Simulation summary

| crystal | space group | expt. | method | result |
|---|---|---|---|---|
| Ti2Re3Cu2 | I4/mmm | - | r2SCAN meta-GGA | calculated density 13.17 g/cc; cohesive energy 5.87 eV atom⁻¹; total density of states (TDOS) at E_F 0.60 per eV per atom |
| rhombohedral Sn2K2O3 | - | volume 21.28 Å³/atom (diffraction) | r2SCAN meta-GGA | cell volume per atom 21 Å³/atom |